Computed values

## NiSO4 (Cmcm)
r²SCAN+U results
spin magnetic moment μS on the nickel atom: 1.73 μB
observed: ordered moment = 2.1 μB (CrVO4 type, for Ni, neutron diffraction)

## NiPS₃ (C2/m)
vdW-DF2 results
spin magnetic moment μS on the nickel atom: 1.25 μB
observed: ordered moment = 1.05 μB (monoclinic layered honeycomb, for Ni, quoted from earlier experiment)

## MgNi3C (Pm-3m)
rev-vdW-DF2 results
spin magnetic moment μS on the nickel atom: 0.00 μB

## MnCoNiLi₃O₆ (C2)
BEEF-vdW results
spin magnetic moment μS on the nickel atom: 1.52 μB
spin magnetic moment μS on the manganese atom: 2.53 μB